## monoclinic RbLi2Ga2B3O9 in P2/c, no. 13, for T = 300 K
r2SCAN meta-GGA results
constant-volume heat capacity: 2.26 MJ/(m³ K)

## orthorhombic SnRh2La in Pmmn, no. 59
r2SCAN meta-GGA results
atomic volume: 21.7 A^3/atom

## rhombohedral HfOI2 in R3m, no. 160
vdW-DF-cx results
atomic volume: 23.5 A^3/atom

## tetragonal NpCs2I2Br4 in I4/mmm, no. 139
r2SCAN+rVV10 shifted to the HSE06 gap results
calculated E_onset − E_g: 0.38 eV
threshold energy for direct absorption of 10 per micrometer: 3.73 eV
α at 589 nm (direct transitions only): 0.00 per μm
ideal solar cell efficiency for a 0.5 μm thick absorber with direct absorption only: 5.0 %

## triclinic C8H12CdCl2N6O6 in P-1, no. 2
r2SCAN+rVV10 results
atomic volume: 10.4 A^3/atom

## triclinic UBaNa2F8 in P1, no. 1
r2SCAN+U results
⟨V_Bader⟩(Na): 8.7 Å^3
⟨V_Bader⟩(Ba): 23.5 Å^3
⟨V_Bader⟩(U): 16.0 Å^3
⟨V_Bader⟩(F): 16.5 Å^3

## orthorhombic SnZrS3 in Pnma, no. 62
r2SCAN+rVV10 results
atomic volume: 24.0 A^3/atom
lab value: volume = 23.63 Å³/atom (295 K, diffraction)

## tetragonal Ga3PdRu2 in P4/mmm, no. 123
r2SCAN meta-GGA results
electronic DOS at the Fermi energy: 0.35 per eV per atom

## Cu2MgTe2 in P-3m1
HSE06+D3 results
net magnetization: 0.00 μ_B/atom

## cubic Zr4MnS8 in F-43m, no. 216
r2SCAN meta-GGA results
logarithmic volume derivative of the magnetic moment: 0.59
bulk modulus: 59.5 GPa

## hexagonal AlReB4 in P6/mmm, no. 191
GGA-PBEsol results
atomic volume: 8.5 A^3/atom

## triclinic NiCo3Ti2SiGe3 in P1, no. 1, uniaxial [100] strain of +2%, laterally clamped
MACE-MPA-0 (machine-learned potential) results
energy relative to the unstrained structure: 4.873 meV per atom
uniaxial stress σ (positive in tension): 5.365 GPa

## orthorhombic CuCs2Br2Cl2 in Cmce, no. 64
r2SCAN+U+rVV10 results
enthalpy of formation: -1.54 eV atom⁻¹

## tetragonal Pt9Zr2Mg in P4/mmm, no. 123
r2SCAN meta-GGA results
real part of the relative permittivity at 633 nm: 15
absorptive part ε_2 of the complex permittivity for 633 nm light: 39

## monoclinic ScY5La6O18 in P21/c, no. 14
r2SCAN, of the electrons alone, at long wavelengths results
index of refraction: 2.075
optical anisotropy Δn: 0.058

## trigonal InPd9Sb2 in P-3m1, no. 164, applied [0001]–[1-100] shear of +6.75%
rev-vdW-DF2 results
mean density of states in a window of roughly ±0.4 eV centred on E_F: 0.406 states/eV per atom
energy relative to the unstrained structure: 10.40 meV per atom
shear stress τ: 2.844 GPa

## tetragonal MgAg2GeS4 in I-4, no. 82, Sb replacing Ge (Sb(Ge))
HSE06 hybrid DFT results
trap level E_t − E_v (+1/0): 1.51 eV
trap depth E_c − E_t (+1/0): 0.92 eV
trap level E_t − E_v (0/−1): 1.91 eV
trap depth E_c − E_t (0/−1): 0.51 eV

## rhombohedral PuEr3Rb3S8 in R-3m, no. 166
HSE06 hybrid DFT results
remark: 4f levels left out
calculated band-gap energy: 1.96 eV

## rhombohedral TiHf3O8 in R-3m, no. 166
WC results
direction-averaged hole mass m_h (harmonic mean): 0.740 m_e

## MoAu4 in C2/m, +2% biaxial strain in the (010) plane
r2SCAN meta-GGA results
net magnetization: 0.00 μ_B/atom

## orthorhombic WDyC2 in Pnma, no. 62
r2SCAN meta-GGA results
reflectance at 450 nm: 44 %
reflectance at 550 nm: 47 %
reflectance at 633 nm: 49 %
reflectance at 650 nm: 49 %

## monoclinic SnGa4O8 in C2/m, no. 12, for T = 600 K
r2SCAN meta-GGA results
κ_L along a in a single 100 nm grain: 3.0 W/(m K)
κ_L ∥ b (within one 100 nm grain): 7.3 W/(m K)
grain-interior phonon thermal conductivity parallel to c at 100 nm grain size: 3.8 W/(m K)

## monoclinic HfO2 in P21/c, Ca on Hf's site next to F on O's site
PBE0 results
remark: the host may rearrange around Ca_Hf–F_O(+1); the host may rearrange around Ca_Hf(0)
pair binding energy (Ca(Hf)^{0} + F(O)^{+1} -> (Ca(Hf)–F(O))^{+1}, isolated defects minus complex): 0.47 eV

## monoclinic K5CmMo4O16 in P2/m, no. 10
HSE06 hybrid DFT results
calculated minimum direct energy gap: 5.07 eV
calculated SOC-corrected band gap: 4.48 eV